First-principles data

Task: estimate the DFT-r2SCAN result for Cu2Sn3 (R-3c, no. 167).
Answer: Fermi-level DOS including spin-orbit effects 0.39 per eV per atom

Task: estimate the DFT-r2SCAN result for the VNi2Ga–4H-SiC(000-1) interface.
Answer: interface energy per unit area 1.58 J/m2

Task: estimate the DFT-r2SCAN result for GdPdSn (Pnma, no. 62).
Answer: interband part of Im ε(ω) at a photon energy of 0.5 eV 43, interband part of Im ε(ω) at a photon energy of 0.75 eV 24, interband part of Im ε(ω) at a photon energy of 1 eV 19, interband part of Im ε(ω) at a photon energy of 1.25 eV 20, interband part of Im ε(ω) at a photon energy of 1.5 eV 19 and interband part of Im ε(ω) at a photon energy of 2 eV 14

Q: What does r²SCAN+rVV10 with HSE06 band edges give for the point defect C(O) in Bi6WO12 (R-3, no. 148) (18f (0.04, 0.17, 0.88), growth conditions giving the lowest defect formation energy) (remark: further charges may be stable)?
A: The defect formation energy ΔH_D,q (q = +3, E_F = E_V) is 0.44 eV, the defect formation energy ΔH_D,q (q = +2, E_F = E_V) is 1.69 eV, the defect formation energy ΔH_D,q (q = +1, E_F = E_V) is 3.70 eV, the defect formation energy ΔH_D,q (q = 0, E_F = E_V) is 6.20 eV and the defect formation energy ΔH_D,q (q = -1, E_F = E_V) is 7.54 eV.

Task: estimate the DFT-PBEsol result for ScY2AlO6 (C2/m) (remark: without LO-TO splitting).
Answer: highest phonon wavenumber at q = 0 (without LO–TO splitting) 724 cm⁻¹

Task: estimate the DFT-r2SCAN result for La3Pd2Au9 (Immm, no. 71).
Answer: number of 5d electrons per lanthanum atom in filled states 2.1, band center ε_5d − E_F of occupied La states -3.18 eV, number of 4f electrons per lanthanum atom in filled states 0.2, band center ε_4f − E_F of occupied La states -2.59 eV, number of 4d electrons per palladium atom in filled states 9.4 and band center ε_4d − E_F of occupied Pd states -2.72 eV

Task: estimate the r²SCAN+U result for SrCaCo(PO4)2 (P-1) (at 300 K).
Answer: lattice thermal conductivity along the a axis within a single 100 nm grain 1.6 W/m·K, lattice thermal conductivity along the b axis within a single 100 nm grain 1.7 W/m·K and grain-interior phonon thermal conductivity parallel to c at 100 nm grain size 1.5 W/m·K

Q: What does r²SCAN+rVV10 give for Pmmn CuTe(001) on Fm-3m CaO(100) (remark: this method failed a lab check: work of separation)?
A: The work of separation (WoS) is 0.343 J/m2.

Q: What does r²SCAN+SOC give for TiW6Ga (Amm2)?
A: The E_form is 0.03 eV per atom.

Task: estimate the DFT-PBEsol result for SrCu3S2O2 (Amm2, no. 38).
Answer: density of states N(E) averaged over approximately E_F ± 0.4 eV 0.322 states/eV per atom and maximum zone-centre vibrational frequency of the computational cell 454.5 cm⁻¹

Task: estimate the r²SCAN+rVV10 result for HgZn3Te4 (Pmc21, no. 26).
Answer: E_form -0.43 eV per atom

Task: estimate the HSE03 result for SrPt2GaAl (I-4m2, no. 119).
Answer: frequency of the lowest Γ-point optical mode (negative values denote imaginary frequencies) 93.57 cm⁻¹

Q: What does r²SCAN+D3(BJ)-ATM give for CN6O (Pnma, no. 62) (external pressure of 8 GPa)?
A: The atomic volume is 10.1 Å3/atom.
Experiment gives CN6O (Pnma) at ambient pressure a volume of 13.58 Å³/atom (150 K, diffraction).

Task: estimate the r²SCAN shifted to the HSE06 gap + spin-orbit coupling result for C20H26Cl6N6O4Pu (P-1).
Answer: refractive index n (λ → ∞) 1.74, clamped-ion dielectric permittivity ε(∞) 3.04, index of refraction at 589 nm 1.78, zero-frequency electronic birefringence Δn(0) 0.319, birefringence value (Δn) at λ = 589 nm 0.354 and direct-transition absorption onset at α = 1 × 10⁴ cm⁻¹ 3.98 eV

Task: estimate the r²SCAN+rVV10 result for Cs3KZn2Cl8 (P-3m1).
Answer: E_form -1.99 eV per atom

Q: What does r²SCAN shifted to the HSE06 gap give for KHg2InF8 (P-1, no. 2)?
A: The index of refraction at 47° to the a-axis for a wavelength of 589 nm is 1.60, the index of refraction at 43° to the a-axis for a wavelength of 589 nm is 1.61 and the principal refractive index at 589 nm (axis inclined 40° to c) is 1.68.

Q: What does DFT-r2SCAN give for ZrNiBC (P4/nmm, no. 129)?
A: The hyperbolic bandwidth is 0.00 eV and the interband ε_2 averaged over 800–2500 nm is 23.

Q: What does SevenNet-l3i5 (machine-learned potential) give for Hf2TaMoSi2 (Pmc21, no. 26) (remark: without LO-TO splitting)?
A: The highest phonon wavenumber at q = 0 (without LO–TO splitting) is 378 cm⁻¹.

Q: What does DFT-r2SCAN give for TaNbAs4 (Cm, no. 8)?
A: The atomic volume is 18.1 Å3/atom.

Task: estimate the r²SCAN+rVV10 result for KNaSe3 (Cmc21, no. 36).
Answer: m_h* along a 1.1 m0, c-axis hole mass m_h,c 1.2 m0 and hole eff. mass (b direction) 14 m0

Task: estimate the r²SCAN with HSE06's shift result for amorphous Si57Sr24Al19 oxide (remark: a learned potential made the glass).
Answer: theoretical optical gap E_opt from Tauc extrapolation 6.34 eV and index of refraction at 633 nm 1.564

Task: estimate the r²SCAN+U result for Ca3VO4 (R-3m, no. 166).
Answer: rigidity modulus 90 GPa and Young's modulus 220 GPa

Task: estimate the DFT-r2SCAN result for V4Mn2C5 (C2/m).
Answer: E_form -0.39 eV per atom

Q: What does r²SCAN+rVV10 shifted to the HSE06 gap give for TlBiTe2 (R-3m)?
A: The theoretical optical absorption onset relative to E_g is 0.41 eV, the direct-transition absorption onset at α = 10 × 10⁴ cm⁻¹ is 1.48 eV, the α_dir(589 nm) is 77 per μm and the ideal PCE at 0.5 μm absorber thickness (direct transitions only) is 17.4 %.